According to r²SCAN+rVV10, (NH4)2B4O7·H2O (Cc) has a calculated density of 1.60 g/cc, an E_hull (compound itself excluded from the hull) of 28 meV/atom and a cohesive energy of the solid of 4.86 eV/atom.

At the PBEsol+DMFT at 600 K, paramagnetic level, TiOI (Pmmn) (double counting: following, kelvin: 600) shows an energy gap from paramagnetic DMFT of 0.4 eV, a largest long-lived local moment of the paramagnet along a single axis from dynamical mean-field theory of 1.0 μ_B and a largest instantaneous local magnetic moment along one axis from DMFT of 1.37 μ_B.

At the PBE level, matlockite-type PbBrF shows a calculated density of 6.88 g/cc, an E_hull (compound itself excluded from the hull) of -6 meV/atom and a cohesive energy of the solid of 3.49 eV/atom.

At the MACE-MPA-0 (machine-learned potential) level, Cu2GeSiO6 (R3) shows a lowest optical-branch frequency at the BZ center (negative for an imaginary mode) of 113.5 cm⁻¹.

At the LDA level, a free-standing 2D crystal of SnCuO2 (Cm) (1L nanosheet) shows a cleavage energy of 0.41 J/m2.

According to r²SCAN+rVV10, Ga2Te2Se(010) surface (Imm2) has a semilocal ionisation potential IP = E_vac − EV of 5.50 eV and a surface electron affinity (semilocal DFT) of 4.24 eV.

According to r²SCAN+rVV10, Hg2As3Cl (C2/c) has a calculated density of 7.41 g/cc, an E_hull (compound itself excluded from the hull) of -26 meV/atom and a cohesive energy of the solid of 2.28 eV/atom.

At the r²SCAN level, BaPt (Pnma) shows a total magnetic moment per atom of 0.00 μ_B/atom.

According to MEAM (force field), hexagonal close-packed Y has a lowest optical-branch frequency at the BZ center (negative for an imaginary mode) of 97.86 cm⁻¹.

According to HSE06, V4MoO13 (Pmm2) has a calculated smallest valence-to-conduction band separation at the same k-point of 2.73 eV.

At the r²SCAN level, Hg2SO4 (P2/c) shows a calculated density of 6.98 g/cc, an E_hull (compound itself excluded from the hull) of -78 meV/atom and a cohesive energy of the solid of 3.23 eV/atom.

At the LDA level, Rb2PdF6 (Fm-3m) shows an E_f of -2.44 eV/atom.

According to r²SCAN, CaGe2 (I41/amd) has a calculated bandgap energy of 0.00 eV.

At the r²SCAN level, BaBeGe2Te6 (P1) shows a calculated density of 5.28 g/cc, an E_hull (compound itself excluded from the hull) of 31 meV/atom and a cohesive energy of the solid of 3.25 eV/atom.

According to r²SCAN+U, CrVO3 (P21/c) has a total magnetic moment per atom of 0.00 μ_B/atom.

According to HSE06, Li3La3Sb4 (I-43d) has a calculated smallest valence-to-conduction band separation at the same k-point of 0.58 eV.

At the r²SCAN level, Ba4Bi2Te (I4/mmm) shows a total magnetic moment per atom of 0.00 μ_B/atom.

According to r²SCAN, Co5Pt (R32) has a largest site-resolved magnetic moment of 2.00 μ_B, a magnetisation μ0M of 1.60 T, a magnitude of the spin polarisation P at the Fermi energy of 63 % and an E(lowest non-FM order) − E(FM) of 155 meV per magnetic atom.

At the HSE06 level, MoP2Se2 (P3m1) shows a calculated bandgap energy of 1.18 eV.

At the r²SCAN level, W3MnB4 (Pmm2) shows an E_f of -0.40 eV/atom.

According to PBEsol, BaSr2Al3Si3H3 (R3) (remark: doubtful) has a total (electronic + ionic) dielectric constant of 20.0.

At the PBE level, WTiO4 (Cmmm) shows an E_f of -2.39 eV/atom.

At the PBE level, C54 TiSi2 (uniaxial strain ε = -0.75% along [010]) shows a V/N of 14.1 Å³/atom. In the lab, unstrained TiSi2 (Fddd) shows a volume of 14.14 Å³/atom (diffraction).

At the RPBE level, CsCl-type CaCd shows a V/N of 30.1 Å³/atom.

At the r²SCAN+U level, Na3Fe7O12 (C2/m) (remark: the magnetic order is undecided) shows a largest site-resolved magnetic moment of 3.97 μ_B, a magnetisation μ0M of 0.00 T and an E(lowest non-FM order) − E(FM) of -50 meV per magnetic atom.

At the r²SCAN level, CoPtO2 delafossite shows a volume-normalized absorption cross-section of a small spherical particle in water, averaged over λ = 700–1350 nm of 7.1 μm² per μm³ and a volume-normalized absorption cross-section of a small spherical particle in water, averaged over λ = 400–700 nm of 16.6 μm² per μm³.

According to GW (G₀W₀@PBE), rock-salt BaSe (-1% biaxial strain parallel to (001)) has a calculated minimum vertical band gap of 3.194 eV. As measured, unstrained BaSe (NaCl structure, Fm-3m) has a smallest direct gap of 3.66 eV (2 K, at X).

According to r²SCAN, ThC4 (C2/m) has a V/N of 12.2 Å³/atom.

At the MACE-MPA-0 (machine-learned potential) level, Mn3AuZn2 (Cmmm) shows a VRH shear modulus G of 49.37 GPa, a Young's modulus (Voigt–Reuss–Hill average) of 127.7 GPa, a Hill-averaged Poisson ratio of 0.293, a polycrystalline P-wave velocity of 4.269 km/s, a transverse acoustic velocity vT in polycrystalline form of 2.309 km/s and a Debye temperature from elastic constants of 313.0 K.

At the PBEsol level, Ca2NCl (R-3m) shows a VRH shear modulus G of 42.07 GPa, a Young's modulus (Voigt–Reuss–Hill average) of 103.7 GPa, a C11 of 135.2 GPa, a C12 of 38.10 GPa and a C13 of 30.82 GPa.

At the r²SCAN+rVV10 level, TaZnCN (P63mc) shows a total magnetic moment per atom of 0.00 μ_B/atom.

According to PBE, KSrIn3P4 (P-43m) has a lowest optical-branch frequency at the BZ center (negative for an imaginary mode) of 58.92 cm⁻¹.